r²SCAN gives cubic Co4MoTa (F-43m, cubic) a DOS(EF) (with SOC) of 0.73 per eV per atom.

r2SCAN+rVV10 with HSE06 band edges gives Fm-3m PbF2(111) on P63mc CdSe(10-10) a valence band step from CdSe to PbF2 of -1.74 eV and a conduction band step from CdSe to PbF2 of 2.23 eV.

r2SCAN+rVV10 predicts that orthorhombic NbO2I (Pnma, orthorhombic) has an avg. Bader vol. (Nb) of 10.0 Å³, an avg. Bader vol. (O) of 13.3 Å³ and an avg. Bader vol. (I) of 40.7 Å³.

r2SCAN with HSE06 band edges gives tetragonal LaVO4 (I41/amd) (remark: only lower bounds) an n-type doping limit (E_CBM − EF) of -0.92 eV.

DD-r2SCANH predicts that a neutral magnesium vacancy (V_Mg) in orthorhombic Zn2CdMgO4 (Pmm2, orthorhombic) (32-site supercell) (remark: doubtful) has a calculated largest spacing between adjacent energy levels near the Fermi level of 1.268 eV.

r²SCAN predicts that Sr3HfTi2O9 (P-3m1) has an E above hull of 18 meV atom⁻¹, an atomization energy per atom of 6.61 eV atom⁻¹, a volumetric mass density of 6.00 g/cc and a formation energy E_f calculated with spin–orbit coupling (SOC) of -3.501 eV atom⁻¹.

r²SCAN gives orthorhombic Pt3PdLa4 (Pmm2, orthorhombic) an elastic stiffness C11 of 114 GPa, an elastic stiffness C12 of 70.7 GPa, an elastic stiffness C13 of 64.6 GPa, an elastic stiffness C22 of 109 GPa, an elastic stiffness C23 of 80.8 GPa and an elastic stiffness C33 of 104 GPa.

r2SCAN+rVV10 with HSE06 band edges gives a barium vacancy (V_Ba) in tetragonal TiBa3S5 (I4/mcm, tetragonal) (8h position, fractional coordinates 0.16, 0.66, 0) (remark: further charges may be stable) an emission linewidth at 300 K for electron capture by the -1 charge state of 0.31 eV.

GLLB-SC predicts that monoclinic Li2MoO6Te (P2_1/c, monoclinic) (single point on the r2SCAN geometry) has a calculated bandgap of 4.58 eV.

r²SCAN gives Cr3CoAs4 (P2/m) a bulk modulus K of 111 GPa.

PBE0 predicts that dysprosium ferrite orthoferrite (remark: 4f levels left out) has a calculated lowest direct bandgap of 4.40 eV. Experimentally, DyFeO3 (Pnma) has a band gap of 2.1 eV (nanostructure).

HSE predicts that orthorhombic CaKCsBrI3 (Imm2, orthorhombic) (same cell size and shape as CsRbCaBrI3) has a lowest zone-center optical phonon frequency (negative if imaginary) of -41.93 cm-1.

r2SCAN+U predicts that orthorhombic potassium copper phosphate (Cmce, orthorhombic) has a principal component of the electric field gradient at the potassium site of -1.39 ×10²¹ V/m², an asymmetry parameter η of the K EFG tensor of 0.11, a magnitude of e²qQ/h at the K site of 2.02 MHz, a highest-frequency K NQR line of 1.01 MHz, a principal component of the electric field gradient at the copper site of -8.31 ×10²¹ V/m² and an asymmetry parameter η of the Cu EFG tensor of 0.39.

HSE gives the (110) surface of ZrAuIn (F-43m) (ending in ZrAuIn over ZrAuIn, from the bulk band edges) an E_vac − E_CBM of 3.97 eV.

r²SCAN gives tetragonal BeCdS2 (P-4m2, tetragonal) a phonon contribution to the Helmholtz free energy (T = 50 K) of 49 meV atom⁻¹, a phonon contribution to the Helmholtz free energy (T = 100 K) of 46 meV atom⁻¹, a phonon contribution to the Helmholtz free energy (T = 200 K) of 33 meV atom⁻¹, a phonon contribution to the Helmholtz free energy (T = 298 K) of 11 meV atom⁻¹, a phonon contribution to the Helmholtz free energy (T = 600 K) of -97 meV atom⁻¹ and a phonon contribution to the Helmholtz free energy (T = 1000 K) of -298 meV atom⁻¹.

r²SCAN predicts that hexagonal Ta2NdRbO6 (P-62c, hexagonal) (remark: 4f levels left out) has a calculated bandgap of 0.48 eV.